Computed values

crystal & space group & case & theory & remark & result & lab value \\
\hline
Ce₂Rb₂S₅ & Cmce, orthorhombic & - & r2SCAN+rVV10 & - & energy separation between the two highest valence bands 0.00 eV & - \\
PrGdCu2O2S2 & P4mm & - & r2SCAN shifted to the HSE06 gap & 4f levels left out & lowest photon energy with direct absorption coefficient α_dir ≥ 1 μm⁻¹ 2.85 eV; calculated energy difference ΔE (absorption onset minus band gap) 0.06 eV; lowest photon energy with direct absorption coefficient α_dir ≥ 10 μm⁻¹ 3.48 eV; direct absorption coefficient at 589 nm 0.00 per μm; photovoltaic efficiency limit of a 0.5 μm film from direct optical transitions 6.1 % & - \\
α-(UO₂)₂(C₂O₄)(OH)₂·2H₂O & - & - & r2SCAN+rVV10 & - & main component Vzz of the EFG tensor at U 109 ×10²¹ V/m²; EFG asymmetry parameter η at the U site 0.05; main component Vzz of the EFG tensor at C 4.78 ×10²¹ V/m²; EFG asymmetry parameter η at the C site 0.15 & - \\
tetragonal O₃SnSr & I4/mcm, tetragonal & - & r²SCAN & - & main component Vzz of the EFG tensor at Sr -6.15 ×10²¹ V/m²; EFG asymmetry parameter η at the Sr site 0.00; size of the Sr NMR quadrupolar coupling CQ 45.4 MHz; highest nuclear quadrupole resonance frequency of strontium 7.56 MHz; main component Vzz of the EFG tensor at Sn 1.50 ×10²¹ V/m²; EFG asymmetry parameter η at the Sn site 0.00 & O3SnSr (Pnma): field gradient asymmetry = 0.73 (for Sr, by nuclear magnetic resonance), quadrupole coupling = 31.6 MHz (for Sr, for ⁸⁷Sr, by nuclear magnetic resonance) \\
jadeite (NaAlSi2O6) & C2/c & - & r²SCAN & - & elastic stiffness constant C11 255 GPa; elastic stiffness constant C12 79.1 GPa; elastic stiffness constant C13 64.2 GPa; elastic stiffness constant C22 258 GPa; elastic stiffness constant C23 85.8 GPa; elastic stiffness constant C33 302 GPa & - \\
AgCSO3F3 & R-3 & - & r2SCAN+rVV10 & - & main component Vzz of the EFG tensor at Ag -5.24 ×10²¹ V/m²; EFG asymmetry parameter η at the Ag site 0.00; main component Vzz of the EFG tensor at C -2.98 ×10²¹ V/m²; EFG asymmetry parameter η at the C site 0.00; main component Vzz of the EFG tensor at S -0.58 ×10²¹ V/m²; EFG asymmetry parameter η at the S site 0.00 & - \\
Sr2Pt4GeAs3 & P-4m2 & - & r²SCAN & - & size of the Ge NMR quadrupolar coupling CQ 41.7 MHz; highest nuclear quadrupole resonance frequency of germanium 6.95 MHz & - \\
FLuS & R3̄m, rhombohedral & - & HSE06 & - & average electron effective mass 0.53 mₑ & - \\
GeTaV & Fmmm, orthorhombic & on the lattice of TaNbGe & PBEsol & doubtful & room-temperature resistivity 114.2 μΩ-cm & - \\
B₄Ir₂Rh₃Sr₂ & Fddd, orthorhombic & - & r²SCAN & - & mass per unit volume 9.64 g/cm^3; decomposition energy (negative if stable) 11 meV atom⁻¹; crystal binding energy relative to isolated atoms 6.01 eV atom⁻¹; total DOS at the Fermi energy 0.36 per eV per atom & - \\
P substituting for Si at the TaSi₂(101̄0)/Si(001) interface & - & 1.12×10¹⁴ per cm² & HSE06 & an idealized interface; the same calculation in r2SCAN failed its lab check & electron barrier height 0.58 eV; Schottky barrier height for holes 0.57 eV & - \\
TlCu4F7 & Immm & - & r2SCAN+U & - & number of electrons in occupied 2p states per F atom 5.7; band center ε_2p − EF of occupied F states -5.74 eV & - \\